Computed values

At the HSE06 level, Bi2CdIrO8 [Cmmm] shows a largest absolute integrated magnetization in any Ir atomic sphere of 0.85 μB and a largest absolute integrated magnetization in any O atomic sphere of 0.16 μB.
According to r2SCAN+U, Ra2AcUO6 [Fm-3m] has a calculated direct gap Eg^dir of 2.63 eV and a calculated band gap with SOC of 2.49 eV.
At the r2SCAN level, AuNi₃Fe₂ [P4/mmm] (keeping the Fe₂Ni₃Cu lattice) shows a wavenumber of the lowest-lying optical phonon at the Brillouin zone centre (negative if imaginary) of 83.29 cm-1.
At the LDA level, lithium fluorosulfate [C2/m] (+1.5% (001) biaxial strain) shows a calculated electronic band gap of 5.92 eV.
At the LDA level, Co₃Ag₃Se₅S [Cm] (remark: doubtful: it includes the strain energy of another functional's geometry) shows a formation energy per atom of -0.12 eV/atom.
At the r2SCAN level, La₈Si₅Bi [I-4] shows a mean Bader basin volume V_Bader of La of 25.0 Å3, a mean Bader basin volume V_Bader of Si of 35.6 Å3 and a mean Bader basin volume V_Bader of Bi of 42.0 Å3.
At the HSE06 level, Hf₂ZrCaO₇ [C2] (-1% (001) biaxial strain) shows a calculated electronic band gap of 6.22 eV.
At the r2SCAN+rVV10 level, C₇H₇MnN₇O [Cc] shows an effective mass of electrons of 8.30 mₑ.
According to r2SCAN+rVV10, Os₂RaF₁₂ [P-1] has an energy above the hull (EAH) of 0.0 meV/atom, a cohesive energy of the solid of 4.48 eV/atom, a density ρ of 6.52 g/cc and a formation enthalpy with spin-orbit coupling of -2.513 eV/atom.
At the r2SCAN+rVV10 level, CdBrCl [P3m1] shows an energy above the hull (EAH) of 7 meV/atom, a cohesive energy of the solid of 2.61 eV/atom and a density ρ of 4.73 g/cc.
At the r2SCAN level, Ir₂LaSrGe₄ [Amm2] shows a Vzz at the Sr nucleus of 2.08 ×10²¹ V/m², a Sr quadrupolar asymmetry parameter ηQ of 0.02, a magnitude of the Sr quadrupole coupling constant of 15.3 MHz, a highest nuclear quadrupole resonance frequency of strontium of 2.56 MHz, a Vzz at the La nucleus of 3.31 ×10²¹ V/m² and a La quadrupolar asymmetry parameter ηQ of 0.13.
At the r2SCAN level, Sc₃O₂N [Immm] shows a visible light transmittance of a 10 nm film of 78 %, a width of the energy range where the principal components of Re ε differ in sign of 0.00 eV and an average interband dielectric loss factor ε″ over the 800–2500 nm band of 8.1.
At the r2SCAN level, SrZrAs₂O₈ [P-3m1] shows a bulk elastic modulus of 74 GPa.
Experiment gives IrW (Pmma) a = 4.452, b = 2.76, c = 4.811 Å (on the paper's own axes). At the r2SCAN level, B19 IrW (+0.75% (100) biaxial strain) shows a cell length a of 4.436 Å, a b lattice parameter of 2.787 Å, a lattice constant c of 4.863 Å, a density ρ of 20.78 g/cc, an average nearest-neighbor distance of 2.719 Å and a shortest Ir–neighbor distance in the first coordination shell of 2.719 Å.
At the r2SCAN level, TiHf₄Sc₃N₈ [R-3m] (remark: metallic, and in good metals electrons carry most of the heat) shows a K/G of 1.33, a longitudinal sound velocity of 7.32 km s⁻¹, a shear sound velocity of 4.48 km s⁻¹, an average sound velocity of 4.95 km s⁻¹, a characteristic Debye temperature Θ of 657 K and a lower limit of lattice thermal conductivity of 1.8 W/(m K).
According to r2SCAN, CaSrGe [Pnma] (at T = 300 K) has a median phonon mean free path for heat conduction of 18 nm, a median phonon group velocity (heat-carrying modes) of 2.1 km s⁻¹ and a median relaxation time of heat-carrying phonons of 7.7 ps.